crystal & space group & case & functional & remark & result & observed \\
\hline
Sr2PdIn7 & P-4m2 & - & DFT-r2SCAN & - & avg. Bader vol. (Sr) 22.0 Å³; avg. Bader vol. (Pd) 26.7 Å³; avg. Bader vol. (In) 29.0 Å³ & - \\
ScHf$_{2}$N$_{3}$ & C2/m & - & DFT-r2SCAN & - & bulk resistivity at room temperature 14.0 micro-ohm cm & - \\
Sc2ZrAl6 & P6/mmm & - & DFT-r2SCAN & - & product of resistivity and electron mean free path along the least favourable axis 34.0 ×10⁻¹⁶ Ω m² & - \\
Cs$_{2}$Zn$_{3}$SiAs$_{4}$ & C222 & - & r2SCAN+rVV10 & - & electron effective mass m$_{n}$* (density of states) 0.52 m_0; 300 K effective density of conduction-band states N$_{C}$ 9.3e+18 cm⁻³; splitting between the lowest and second-lowest conduction bands 0.97 eV; m$_{h}$* 0.59 m_0; density of states effective mass of holes 1.2 m_0; N$_{V}$ (300 K) 3.1e+19 cm⁻³ & - \\
orthorhombic V$_{3}$B$_{4}$ (001)/tetragonal AlInAs$_{2}$ (001) [zincblende (100)] interface & - & - & r2SCAN+rVV10 & - & shortest interfacial contact distance 2.53 angstrom; interfacial dipole 0.13 eV & - \\
B3ON2F & P21 & - & r2SCAN+rVV10 & - & ρ 2.22 g cm⁻³; energy relative to competing phases 18 meV/atom; E$_{coh}$ 6.58 eV per atom & - \\
VPt$_{2}$Ag & P4/mmm & - & DFT-r2SCAN & - & CIE L* 84; CIE a* -3; b* coordinate in CIELAB colour space 3; CIE 1976 a,b chroma 4 & - \\
LaMg$_{2}$N$_{2}$ & P$\bar{3}$m1 & - & DFT-r2SCAN & - & Mg quadrupolar coupling constant C$_{Q}$ (absolute value) 4.99 MHz; maximum magnesium nuclear quadrupole resonance (NQR) frequency 1.50 MHz; electric field gradient V$_{zz}$ at N 0.31 ×10²¹ V/m²; asymmetry parameter of the electric field gradient at N 0.00; N quadrupolar coupling constant C$_{Q}$ (absolute value) 0.155 MHz; maximum nitrogen nuclear quadrupole resonance (NQR) frequency 0.116 MHz & - \\
Rb$_{2}$ClF$_{6}$ & I4/mmm & - & r2SCAN shifted to the HSE06 gap & - & calculated E$_{onset}$ − E$_{g}$ 0.01 eV; threshold energy for direct absorption of 10 per micrometer 2.27 eV; direct optical absorption coefficient α at λ = 589 nm 2.4 per μm & - \\
CsWCl$_{6}$ (cesium hexachlorotungstate(V)) & R$\bar{3}$ & - & r2SCAN+U+rVV10 & - & electric field gradient V$_{zz}$ at Cl 12.7 ×10²¹ V/m²; asymmetry parameter of the electric field gradient at Cl 0.29; Cl quadrupolar coupling constant C$_{Q}$ (absolute value) 25.0 MHz; maximum chlorine nuclear quadrupole resonance (NQR) frequency 12.7 MHz & - \\
Bi3O4F & C2 & - & DFT-HSE06 & - & calculated direct band gap 3.63 eV; calculated band gap in the presence of spin-orbit coupling 3.30 eV; calculated smallest direct gap including spin–orbit coupling (SOC) 3.33 eV & - \\
Pd$_{9}$PtAg$_{2}$ & P4/mmm & - & DFT-r2SCAN & - & 4d-projected electron count per Pd site in the occupied bands 9.3; Pd 4d-band center vs. E$_{F}$ (occupied states) -2.40 eV; 5d-projected electron count per Pt site in the occupied bands 9.0; Pt 5d-band center vs. E$_{F}$ (occupied states) -2.94 eV; 4d-projected electron count per Ag site in the occupied bands 9.8; Ag 4d-band center vs. E$_{F}$ (occupied states) -4.23 eV & - \\
C$_{16}$H$_{12}$ClNO$_{2}$S & Cc & - & r2SCAN+rVV10 & - & average volume per atom 10.4 Å3/atom & - \\
C12H11NO2S & P-1 & - & r2SCAN+rVV10 & - & avg. Bader charge (C) 0.20 e; avg. Bader charge (H) 0.07 e; avg. Bader charge (O) -1.15 e; avg. Bader charge (N) -1.31 e; avg. Bader charge (S) 0.46 e & - \\
NbHfC & P3m1 & - & DFT-PBEsol & - & wavenumber of the lowest-lying optical phonon at the Brillouin zone centre (negative if imaginary) 137.8 cm^-1 & - \\
Na$_{2}$AlBr$_{5}$ & Cmcm & - & r2SCAN+rVV10 shifted to the HSE06 gap & - & index of refraction for a-polarized light (589 nm) 1.80; refractive index n along [010] at λ = 589 nm 1.78; real part of the refractive index for E ∥ c at 589 nm 1.81 & - \\
Ag$_{4}$Au$_{3}$ & Immm & - & DFT-r2SCAN & - & C44 41.3 GPa; C55 15.9 GPa; C66 40.5 GPa & - \\
Tl$_{4}$HgI$_{6}$ (tetrathallium mercury hexaiodide) & P4/mnc & - & r2SCAN+rVV10 & - & ΔE$_{hull}$ 0.0 meV/atom; E$_{coh}$ 2.36 eV per atom; ρ 7.32 g cm⁻³; formation energy with SOC -0.575 eV per atom & - \\
NaAgMoO$_{4}$ & Pnma & - & DFT-r2SCAN & - & C44 15.9 GPa; C55 21.3 GPa; C66 16.4 GPa & - \\
Cu$_{3}$Fe$_{2}$(SeO$_{3}$)$_{6}$ & P2$_{1}$/c & - & r2SCAN+U & - & 2p-projected electron count per O site in the occupied bands 5.0; centroid of the occupied O 2p PDOS (E$_{VBM}$ = 0) -2.99 eV & - \\
zircon scandium vanadate & - & - & r2SCAN+U & - & calculated direct band gap 3.05 eV & optical gap = 3.49 eV (77 K, lowest band of the luminescence excitation spectrum) \\
CaNiGeN & P4/nmm & - & DFT-r2SCAN & - & average volume per atom 14.7 Å3/atom & - \\
Sc11Nb3O24 & P1 & O vacancy, site 1a at 0.31 0.76 0.12, in the growth that favours it most & r2SCAN with HSE06 band edges & further charges may be stable & defect formation energy at the valence band maximum (q = +2) -5.45 eV; defect formation energy at the valence band maximum (q = +1) -1.94 eV; defect formation energy at the valence band maximum (q = 0) 2.09 eV & - \\
Ti$_{6}$RuAl & C2/m & - & DFT-r2SCAN & - & plasma frequency 2.47 eV; root-mean-square Fermi velocity 2.05 ×10⁵ m/s; electrical resistivity times electron MFP 18.2 ×10⁻¹⁶ Ω m²; minimum unscreened plasma frequency 2.24 eV; ħω_p (max) 2.65 eV; ρλ product along the best axis 16.2 ×10⁻¹⁶ Ω m² & - \\